First-principles data

Q: What does GGA-PBEsol give for copper(I) oxide (Pn-3m, cubic)?
A: The cell volume per atom is 12.5 Å³ per atom.
Experimentally, it has a volume of 12.96 Å³/atom (diffraction).

Q: What does HSE give for Ca1 N2 Zr1 (R-3m, rhombohedral)?
A: The cell volume per atom is 13.2 Å³ per atom.

Q: What does r²SCAN give for Cd1 Mg3 O4 (Pmn2_1, orthorhombic)?
A: The cell volume per atom is 12.8 Å³ per atom.

Task: estimate the GGA-PBEsol result for Ga2 In5 N1 Sb6 (R3m, rhombohedral).
Answer: cell volume per atom 30.0 Å³ per atom

Task: estimate the r2SCAN+rVV10 result for Li1 Pb1 Rh1 Ti1 (F-43m, cubic) (P = 2.5 GPa).
Answer: cell volume per atom 15.6 Å³ per atom

Q: What does GGA-PBEsol give for Be3 Se5 Zn2 (R3m, rhombohedral)?
A: The cell volume per atom is 19.0 Å³ per atom.

Q: What does WC give for B1 Co6 Hf2 (Fm-3m, cubic) (+1.5% equibiaxial strain in (001))?
A: The cell volume per atom is 11.7 Å³ per atom.

Task: estimate the r²SCAN result for Ba1 Ca1 Ga1 In1 (F-43m, cubic).
Answer: cell volume per atom 31.6 Å³ per atom

Q: What does r2SCAN+rVV10 give for Ce1 Dy1 K2 Se4 (P2/m, monoclinic)?
A: The cell volume per atom is 29.8 Å³ per atom.

Q: What does PET-OMAD-S (machine-learned potential) give for Y6Ru4ZnCd (P4/mmm) (1 + 1 superlattice)?
A: The cell volume per atom is 20.4 Å³ per atom.

Task: estimate the r²SCAN result for Ac1 Li2 Na1 P2 (P-3m1, trigonal) (uniaxially strained by -0.8% along [0001]).
Answer: cell volume per atom 20.1 Å³ per atom

Q: What does r²SCAN give for heideite (FeTi2S4)?
A: The cell volume per atom is 16.9 Å³ per atom.

Q: What does GGA-PBEsol give for CsGeF3 (R3c)?
A: The cell volume per atom is 20.9 Å³ per atom.

Q: What does r2SCAN+U give for Ce1 F6 La1 (Amm2, orthorhombic)?
A: The cell volume per atom is 13.6 Å³ per atom.

Q: What does SCAN+rVV10 give for Be4 Se1 Te3 (Amm2, orthorhombic)?
A: The cell volume per atom is 22.0 Å³ per atom.

Q: What does vdW-DF give for Ag1 La1 O1 (P4/nmm, tetragonal)?
A: The cell volume per atom is 22.7 Å³ per atom.

Q: What does r2SCAN+rVV10 give for palladium phosphide sulfide (Pbcn, orthorhombic)?
A: The cell volume per atom is 18.1 Å³ per atom.

Task: estimate the r²SCAN result for Ge4 O9 Sn1 (C2, monoclinic).
Answer: cell volume per atom 12.8 Å³ per atom

Task: estimate the GGA-PBEsol result for Ag1 Cu1 (Pm-3m, cubic).
Answer: cell volume per atom 14.0 Å³ per atom

Task: estimate the r²SCAN result for BeZnSe2 (P1).
Answer: cell volume per atom 19.8 Å³ per atom

Task: estimate the r2SCAN+rVV10 result for Sc4CoPd2Zn (R-3m).
Answer: cell volume per atom 17.1 Å³ per atom

Q: What does rVV10 give for Cl4 Se3 Te1 Zr2 (Cm, monoclinic)?
A: The cell volume per atom is 26.3 Å³ per atom.

Task: estimate the GGA-PBEsol result for SrZrTeO6 (P312).
Answer: cell volume per atom 14.8 Å³ per atom

Task: estimate the r²SCAN result for Cu3 Pt2 Tb1 (P6/mmm, hexagonal).
Answer: cell volume per atom 15.9 Å³ per atom

Task: estimate the r²SCAN result for rock salt sodium fluoride (Fm-3m, cubic).
Answer: cell volume per atom 12.1 Å³ per atom
Measurements on it find a volume of 12.49 Å³/atom (341 K, diffraction).

Q: What does GGA-PBEsol give for Co1 Sc1 Zn1 (Imma, orthorhombic) (-2% equibiaxial strain in (100))?
A: The cell volume per atom is 14.0 Å³ per atom.

Q: What does GGA-PBEsol give for Heusler Co2MnGa (uniaxially strained by +3% along [111])?
A: The cell volume per atom is 11.4 Å³ per atom.

Q: What does r²SCAN give for body-centered cubic technetium?
A: The cell volume per atom is 14.4 Å³ per atom.
Experimentally, Tc (P63/mmc) has a volume of 14.30 Å³/atom (diffraction).

Task: estimate the r2SCAN+rVV10 result for P1 Pb1 Rb1 (P3m1, trigonal).
Answer: cell volume per atom 32.8 Å³ per atom

Task: estimate the r²SCAN result for In6BAs7 (R3m).
Answer: cell volume per atom 26.5 Å³ per atom

Q: What does TM give for B1 Cu3 Mg1 (Amm2, orthorhombic)?
A: The cell volume per atom is 12.2 Å³ per atom.

Q: What does DFT-LDA give for Ge2 Ir2 Sr1 (Fmmm, orthorhombic)?
A: The cell volume per atom is 18.2 Å³ per atom.